First-principles data

At the PBEsol, quasi-harmonic to first order, at constant pressure, with the electrons' part, if any level, Zr2SnC MAX phase shows a PBEsol specific heat at constant pressure at 300 K of 86.8 J/(mol K).

At the r2SCAN+rVV10, harmonic level, ThOF2 [I41/amd] shows a ratio of the frequencies just above and just below the lowest phonon gap in r2SCAN (1 for a gapless spectrum) of 1, a zero-point energy (r2SCAN) of 50.7 meV/atom and a vib. entropy (298 K, r2SCAN) of 98.8 J/(mol K).

At the PET-OMAD-S (machine-learned potential) level, defect chalcopyrite ZnGa2Se4 shows a frequency of the lowest Γ-point optical mode (negative values denote imaginary frequencies) of 77.43 1/cm, an average linear thermal expansion coefficient at 300 K of 10.97 ×10⁻⁶ K⁻¹, a Grüneisen constant γ at 300 K of 0.807, a Cp at 300 K of 166.60 J/(mol K) and an entropy S at T = 298.15 K of 254.73 J/(mol K). Measurements on ZnGa2Se4 (phase not stated) find a heat capacity of 166.6 J/(mol K) (300 K, smoothed values).

At the PET-MAD, harmonic, on a structure that the potential relaxed and DFT didn't level, Y2Pd6B [P4/mmm] shows an upper-to-lower edge frequency ratio of the lowest phonon band gap (machine-learning potential, 1 if no gap) of 2.35, a ZPE (MLIP) of 29.7 meV/atom and a harmonic lattice entropy at 298 K from ML force field phonons of 345.6 J/(mol K).

According to PET-MAD, harmonic (on a structure that the potential relaxed and DFT didn't), Ba2Sc2O5 [P4/mmm, tetragonal] has an upper-to-lower edge frequency ratio of the lowest phonon band gap (machine-learning potential, 1 if no gap) of 1.09, a ZPE (MLIP) of 51.6 meV/atom, a harmonic lattice entropy at 298 K from ML force field phonons of 226.8 J/(mol K) and a harmonic phonon heat capacity at 298 K calculated with a machine-learned potential of 188.1 J/(mol K).

At the PBEsol level, Sc3BSn [Pm-3m] shows a frequency of the lowest Γ-point optical mode (negative values denote imaginary frequencies) of 127.0 1/cm, an average linear thermal expansion coefficient at 300 K of 8.870 ×10⁻⁶ K⁻¹, a Grüneisen constant γ at 300 K of 1.287, a Cp at 300 K of 109.25 J/(mol K) and an entropy S at T = 298.15 K of 137.40 J/(mol K).

According to a learned potential, harmonic, at constant volume, on a structure that the potential relaxed and DFT didn't, TaNbSn [Cmcm, orthorhombic] (element: Sn) has a harmonic phonon heat capacity at 298 K calculated with a machine-learned potential of 71.4 J/(mol K).

At the PET-OMAD-S (machine-learned potential) level, SrPd2P2 [I4/mmm, tetragonal] shows a frequency of the lowest Γ-point optical mode (negative values denote imaginary frequencies) of 88.45 1/cm, an average linear thermal expansion coefficient at 300 K of 14.67 ×10⁻⁶ K⁻¹, a Grüneisen constant γ at 300 K of 2.198, a Cp at 300 K of 119.70 J/(mol K) and an entropy S at T = 298.15 K of 168.15 J/(mol K).

At the PBEsol, quasi-harmonic to first order, at constant pressure, with the electrons' part, if any level, CaCu2Si2 [I4/mmm, tetragonal] shows a PBEsol specific heat at constant pressure at 300 K of 116.0 J/(mol K).

At the r2SCAN, harmonic level, YB6 [Pm-3m] shows a ratio of the frequencies just above and just below the lowest phonon gap in r2SCAN (1 for a gapless spectrum) of 1.52, a zero-point energy (r2SCAN) of 113.0 meV/atom and a vib. entropy (298 K, r2SCAN) of 99.4 J/(mol K). When Y0.142857B0.857143 (alloy, Pm-3m) is measured, the standard entropy is 13.5 J/(mol K) (300 K, relaxation and adiabatic calorimetry).

At the PBEsol level, Lu [P63/mmc] shows an entropy S at T = 298.15 K of 50.06 J/(mol K). Experiment gives it a standard entropy of 50.96 J/(mol K) (hcp, 298.15 K).

According to a learned potential, harmonic, at constant volume, on a structure that the potential relaxed and DFT didn't, NaPtP [P213] (element: P) has a harmonic phonon heat capacity at 298 K calculated with a machine-learned potential of 68.4 J/(mol K).

According to PBEsol, LiIrGa2 [Fm-3m, cubic] has a frequency of the lowest Γ-point optical mode (negative values denote imaginary frequencies) of 149.2 1/cm, an average linear thermal expansion coefficient at 300 K of 12.86 ×10⁻⁶ K⁻¹, a Grüneisen constant γ at 300 K of 1.917, a Cp at 300 K of 94.08 J/(mol K) and an entropy S at T = 298.15 K of 132.12 J/(mol K).

According to PBEsol, quasi-harmonic to first order, at constant pressure, with the electrons' part, if any, NaPd2In [I4/mmm, tetragonal] has a PBEsol specific heat at constant pressure at 300 K of 99.2 J/(mol K).

At the PET-OMAD-S (machine-learned potential) level, chalcopyrite AgAlTe2 shows an average linear thermal expansion coefficient at 300 K of 5.833 ×10⁻⁶ K⁻¹, a Grüneisen constant γ at 300 K of 0.636, a Cp at 300 K of 94.76 J/(mol K) and an entropy S at T = 298.15 K of 167.52 J/(mol K).

According to PET-OMAD-S (machine-learned potential), bcc Ta (P = 12 GPa) has an average linear thermal expansion coefficient at 300 K of 6.999 ×10⁻⁶ K⁻¹, a Grüneisen constant γ at 300 K of 1.911, a Cp at 300 K of 24.46 J/(mol K) and an entropy S at T = 298.15 K of 40.38 J/(mol K). Measurements on Ta (Im-3m) at ambient pressure find a heat capacity of 25.3 J/(mol K) (273 to 373 K, mean over range) and a standard entropy of 41.55 J/(mol K) (298 K). Measurements on Ta (bcc, Im-3m) at ambient pressure find a Grüneisen parameter of 1.7. Measurements on Ta (body-centered cubic, Im-3m) at ambient pressure find a linear thermal expansion coefficient of 6.5 10⁻⁶/K.

At the PBEsol level, rock-salt PbTe [Fm-3m, cubic] shows an average linear thermal expansion coefficient at 300 K of 18.51 ×10⁻⁶ K⁻¹, a Grüneisen constant γ at 300 K of 2.062, a Cp at 300 K of 51.06 J/(mol K) and an entropy S at T = 298.15 K of 109.16 J/(mol K). In experiments on it, the linear thermal expansion coefficient is 19.8 10⁻⁶/K (cubic, 300 K), the Grüneisen parameter is 2 (approximate value), the heat capacity is 50.5 J/(mol K) (298 K) and the standard entropy is 110 J/(mol K) (altaite, 298.15 K).

According to PET-OMAD-S (machine-learned potential), TiMo3 [Cmmm] has a frequency of the lowest Γ-point optical mode (negative values denote imaginary frequencies) of 110.4 1/cm, an average linear thermal expansion coefficient at 300 K of 6.136 ×10⁻⁶ K⁻¹, a Grüneisen constant γ at 300 K of 1.539, a Cp at 300 K of 93.44 J/(mol K) and an entropy S at T = 298.15 K of 115.04 J/(mol K).

At the PBEsol+DMFT at 600 K with a fixed double counting level, B2 TiNi (double counting: fixed, kelvin: 600) shows a smaller of the magnetic-ion shares of the valence and conduction band edge states in DMFT, taken as 0 when no gap exists or a wide band sets it of 0.0 % and an electronic heat capacity coefficient by DMFT of 8.0 mJ/(mol K²).

At the PET-OMAD-S (machine-learned potential) level, chalcopyrite AgGaTe2 shows an average linear thermal expansion coefficient at 300 K of 8.472 ×10⁻⁶ K⁻¹, a Grüneisen constant γ at 300 K of 0.876, a Cp at 300 K of 97.24 J/(mol K) and an entropy S at T = 298.15 K of 178.00 J/(mol K). Experiment gives AgGaTe2 (I-42d) a linear thermal expansion coefficient of 4.2 10⁻⁶/K and a standard entropy of 186.8 J/(mol K) (298 K, EMF).

At the LDA level, rock-salt CaO (P = 8 GPa) shows an average linear thermal expansion coefficient at 300 K of 7.693 ×10⁻⁶ K⁻¹, a Grüneisen constant γ at 300 K of 1.401, a Cp at 300 K of 40.74 J/(mol K) and an entropy S at T = 298.15 K of 35.06 J/(mol K). As measured, CaO (Fm-3m) at ambient pressure has a linear thermal expansion coefficient of 13 10⁻⁶/K (mean value up to 1200 C), a Grüneisen parameter of 1.27 and a heat capacity of 42.8 J/(mol K). As measured, CaO (cubic, Fm-3m) at ambient pressure has a standard entropy of 38.1 J/(mol K) (298 K).

According to PBEsol, delafossite CuInO2 [R-3m] has a frequency of the lowest Γ-point optical mode (negative values denote imaginary frequencies) of 123.5 1/cm, an average linear thermal expansion coefficient at 300 K of 4.170 ×10⁻⁶ K⁻¹, an α⊥c(300 K) of 4.992 ×10⁻⁶ K⁻¹, an αc at 300 K of 2.527 ×10⁻⁶ K⁻¹, a Grüneisen constant γ at 300 K of 0.645 and a Cp at 300 K of 80.88 J/(mol K).

At the LDA level, rock-salt PbSe shows an average linear thermal expansion coefficient at 300 K of 16.43 ×10⁻⁶ K⁻¹, a Grüneisen constant γ at 300 K of 1.962, a Cp at 300 K of 50.48 J/(mol K) and an entropy S at T = 298.15 K of 98.52 J/(mol K). Experiment gives PbSe (Fm-3m) a linear thermal expansion coefficient of 19.4 10⁻⁶/K (298 K), a Grüneisen parameter of 2 (powder, 298 K, thermodynamic), a heat capacity of 50.2 J/(mol K) and a standard entropy of 24.5 cal/(mol K) (NaCl type, 298 K).

At the PBEsol, quasi-harmonic to first order, at constant pressure level, SrTiN2 [P4/nmm, tetragonal] shows a PBEsol specific heat at constant pressure at 300 K of 78.4 J/(mol K).

According to a learned potential, harmonic, at constant volume, on a structure that the potential relaxed and DFT didn't, Ta3Co3Sb4 [I-43d, cubic] (element: Sb) has a harmonic phonon heat capacity at 298 K calculated with a machine-learned potential of 235 J/(mol K).

According to PET-OMAD-S (machine-learned potential), Sc3RhAu2 [P-3m1, trigonal] has an average linear thermal expansion coefficient at 300 K of 11.84 ×10⁻⁶ K⁻¹, a Grüneisen constant γ at 300 K of 1.895, a Cp at 300 K of 146.04 J/(mol K) and an entropy S at T = 298.15 K of 244.20 J/(mol K).

According to PBEsol, harmonic, HfIrSn [F-43m] has an ω_upper/ω_lower for the first phonon band gap (PBEsol, 1 if none) of 1, a zero-point vibrational energy calculated with PBEsol of 22.9 meV/atom and a S_vib (298 K, PBEsol) of 119.1 J/(mol K).

According to PET-OMat, harmonic, on a structure that the potential relaxed and DFT didn't, AgNiPt2O6 [Immm] has an upper-to-lower edge frequency ratio of the lowest phonon band gap (machine-learning potential, 1 if no gap) of 1, a ZPE (MLIP) of 65.8 meV/atom and a harmonic lattice entropy at 298 K from ML force field phonons of 197 J/(mol K).

According to LDA, NbMo [Pm-3m, cubic] has an average linear thermal expansion coefficient at 300 K of 5.233 ×10⁻⁶ K⁻¹, a Grüneisen constant γ at 300 K of 1.567, a Cp at 300 K of 47.42 J/(mol K) and an entropy S at T = 298.15 K of 57.36 J/(mol K).

At the self-consistent phonons (a learned potential corrected by r2SCAN, on DFT's structure as the potential relaxed it when warm) level, CsYO2 [P6_3/mmc, hexagonal] (temperature: 300) shows a S_vib (300 K, SCPH, r2SCAN-corrected MLIP) of 112.8 J/(mol K) and an onset temperature of phonon stability (SCPH, ML potential corrected to r²SCAN) of 0.0 K.

At the harmonic phonons (r2SCAN+U, with PBE+U's Born charges) level, calcite-type CoCO3 shows an average phonon frequency (r2SCAN+U) of 571 1/cm, an upper limit of the r²SCAN+U phonon spectrum of 1557 1/cm, a zero-point vibrational energy (ZPVE) calculated with r2SCAN+U of 106.3 meV/atom and a harmonic isochoric heat capacity at 298 K from r2SCAN with a Hubbard U correction of 76.5 J/(mol K). As measured, it has a heat capacity of 80.1 J/(mol K) (298 K).

At the PBEsol, harmonic level, LiSc3C4 [Immm, orthorhombic] shows an ω_upper/ω_lower for the first phonon band gap (PBEsol, 1 if none) of 1.04, a zero-point vibrational energy calculated with PBEsol of 77.7 meV/atom and a S_vib (298 K, PBEsol) of 121.6 J/(mol K).